First-principles data

[DFT (r2SCAN)] YAgTe₂ (P-42₁m): volume = 29.9 A^3/atom
[r²SCAN+rVV10] BaAg2SbAs (P4/nmm): Drude plasma frequency = 4.11 eV, square root of the mean-square Fermi velocity = 6.29 ×10⁵ m/s, product of resistivity and mean free path = 20.3 ×10⁻¹⁶ Ω m², minimum unscreened plasma frequency = 2.14 eV, maximum plasma frequency = 4.79 eV, best-axis ρλ = 15.1 ×10⁻¹⁶ Ω m²
[DFT (r2SCAN)] ordered In₀.₁₂₅Ga₀.₈₇₅As (R3m): heat of formation = -0.44 eV/atom
[r²SCAN+rVV10 shifted to the HSE06 gap] RbAgPuBr6 (P-31c): computed onset energy in excess of the band gap E_g = 0.05 eV, direct-transition absorption onset at α = 10 × 10⁴ cm⁻¹ = 1.80 eV, linear absorption coefficient (direct transitions, 589 nm) = 0.060 per μm, ideal solar cell efficiency η (thickness L = 0.5 μm, direct absorption) = 24.5 %
[DFT (r2SCAN)] YCuSe₂ (P2₁/c): effective hole mass 7° away from the [101] direction = 0.29 mₑ, effective hole mass 10° away from the [10−1] direction = 1.2 mₑ, hole effective mass along [010] = 1.5 mₑ
[DFT (r2SCAN)] SrYAlS₄ (P2₁/m): heat of formation = -2.02 eV/atom
[SG4] Re3Si4 (I4/mmm), at 16 GPa: volume = 12.3 A^3/atom
[HSE06+SOC] ordered In₀.₅Ga₀.₅N (I-42d), hole carriers: maximum PF/τ at 300 K = 19 ×10¹⁰ W/(m K² s), maximum PF/τ at 600 K = 54 ×10¹⁰ W/(m K² s), maximum PF/τ at 900 K = 90 ×10¹⁰ W/(m K² s)
[GFN1-xTB (tight binding)] ZrSe₂ (R3m) (remark: doubtful: it relaxed to a cell whose proportions differ from the given one's by over 8%; without LO-TO splitting): highest phonon wavenumber at q = 0 (without LO–TO splitting) = 207 1/cm
[PBE0] BeCdSe2 (Cm), -2.25% biaxial strain in the (010) plane, other dimensions held: computed minimum direct band gap = 3.409 eV
[DFT (r2SCAN)] Ag₂AuGa (Pnma): imaginary part of the dielectric constant due to interband transitions at 0.5 eV = 109, imaginary part of the dielectric constant due to interband transitions at 0.75 eV = 80, imaginary part of the dielectric constant due to interband transitions at 1 eV = 48, imaginary part of the dielectric constant due to interband transitions at 1.25 eV = 24, imaginary part of the dielectric constant due to interband transitions at 1.5 eV = 15, imaginary part of the dielectric constant due to interband transitions at 2 eV = 13
[hybrid DFT (HSE06)] BaP₈ (P-1), (010) surface plane, outermost layer P, subsurface BaP₂, from the bulk band edges: surface ionization potential = 4.75 eV
[DFT (r2SCAN)] Ni₇GaAs₂Te₂ (I4/mmm): heat of formation = -0.24 eV/atom
[r²SCAN+SOC] ordered GaSb₀.₅P₀.₅ (P-4m2), hole carriers (remark: The undoped crystal's own electrons and holes change the coefficient by 10 μV/K or more up to 10¹⁸ per cm³ at 600 K and up to 10¹⁹ at 900 K, and the second set's often at heavier doping and lower temperature too. Those values, of which some even have their sign reversed, hang on the gap, and on giving electrons and holes the same relaxation time. r2SCAN usually makes a gap too narrow. HSE06 gives these bands a gap of 0.68 eV): maximum PF/τ at 300 K = 5.4 ×10¹⁰ W/(m K² s), maximum PF/τ at 600 K = 22 ×10¹⁰ W/(m K² s), maximum PF/τ at 900 K = 52 ×10¹⁰ W/(m K² s)
[HSE06+SOC] ZrPdGe (Pnma): undoped electrical conductivity over relaxation time along the c axis at 300 K = 12 ×10¹⁸ per Ω m s, undoped electrical conductivity over relaxation time along the c axis at 600 K = 18 ×10¹⁸ per Ω m s, undoped electrical conductivity over relaxation time along the c axis at 900 K = 24 ×10¹⁸ per Ω m s
[DFT (r2SCAN)] Ca₂SnN (Cmcm): shear elastic modulus = 34.3 GPa, modulus of elasticity = 85.1 GPa, Poisson's ratio = 0.24, mass per unit volume = 4.08 g/cm^3, bulk modulus (K) = 54.3 GPa, elastic anisotropy index Aᵁ = 0.37
[r²SCAN+rVV10 with HSE06 band edges] Fm-3m Ag(100) on C2/c V2Se9(110) (remark: this method failed a lab check: a barrier's change between two metals on one substrate): n-SBH = 0.958 eV, p-SBH = 0.575 eV
[TPSS] TiVO₄ (I-4m2), on the lattice of TiNbO4: DOS within ~0.2 eV of E_F = 0.616 states/eV per atom, degree of spin polarisation around E_F = 99.89 %, maximum spin magnetic moment on a single atom = 1.029 Bohr magnetons
[hybrid DFT (HSE06)] amorphous Al₄₂.₈₆N₁₄.₂₉O₄₂.₈₆, Cl at the O position (remark: this method failed its lab check in oxides; a learned potential made the glass; the carrier often lies away from the defect): σ[ε(+1/0)] over sites, level referenced to the VBM = 0.39 eV, σ[ε(0/-1)] over sites, level referenced to the VBM = 0.39 eV, σ[ε(+1/-1)] over sites, level referenced to the VBM = 0.38 eV
[DFT (r2SCAN)] LaHfTaIr₂ (I-4m2), 193Ir Mössbauer spectrum: δ(Ir) relative to metallic Ir = 2.61 mm/s
[DFT (r2SCAN)] Ni8Pt2Cu (C2/m): magnetic moment per atom = 0.59 μB/atom
[hybrid DFT (HSE06)] leiteite ZnAs₂O₄, Al at the Zn position: (+/-) thermodynamic transition level above the valence band edge = 4.02 eV, (+/-) thermodynamic transition level below the conduction band edge = 0.83 eV
[DFT (r2SCAN)] tetragonal PbTiO₃: ω_LO,max = 860 1/cm
[PET-MAD-S 1.6 (machine-learned potential)] BaSr3In4P4 (I4mm): heat of formation = -0.85 eV/atom
[DFT (r2SCAN)] Co₂Ni (Cmcm), (001) surface plane, outermost layer Co₂Ni, subsurface Co₂Ni: surface energy = 2.28 J/m2
[a dielectric-dependent hybrid+SOC] SrSnO3/Sr0.5Ca0.5Zr0.75Sn0.25O3 on Sr0.5Ca0.5Zr0.75Sn0.25O3(001): valence band step from Sr₀.₅Ca₀.₅Zr₀.₇₅Sn₀.₂₅O₃ to SrSnO₃ = -0.048 eV, computed band gap E_g of SrSnO₃ = 4.287 eV, computed band gap E_g of Sr₀.₅Ca₀.₅Zr₀.₇₅Sn₀.₂₅O₃ = 6.423 eV
[r²SCAN+SOC] Cu8In (I4/mmm) (remark: doubtful: it includes the strain energy of another functional's geometry): heat of formation = 0.02 eV/atom
[rev-vdW-DF2] C₂₀H₈N₂S₄ (P2₁), at 4.5 GPa: volume = 10.0 A^3/atom [observed: C20H8N2S4 (P21) at ambient pressure: volume = 12.16 Å³/atom (298 K, diffraction)]
[PET-MAD-S 1.6 (machine-learned potential)] SrLaAg2Sb2 (P-3m1): lowest optical-branch frequency at the BZ center (negative for an imaginary mode) = 40.70 1/cm
[DFT (LDA)] LaCuOSe (P4/nmm): cell parameter a = 3.979 angstrom, lattice parameter c = 8.536 angstrom [observed: a = 4.066, c = 8.812 Å]
[r²SCAN+U] Sr2CrNbO6 (Fm-3m): hydrostatic pressure coefficient of the energy gap = -22.4 meV/GPa, computed volumetric deformation potential of the energy gap = 4.03 eV, computed direct-gap volume deformation potential a_V = 3.44 eV, volume dependence of the magnetic moment, ∂ln m/∂ln V = 0.23, bulk modulus (K) = 180 GPa
[hybrid DFT (HSE06)] SbClF₈ (P-1): computed band gap E_g = 5.43 eV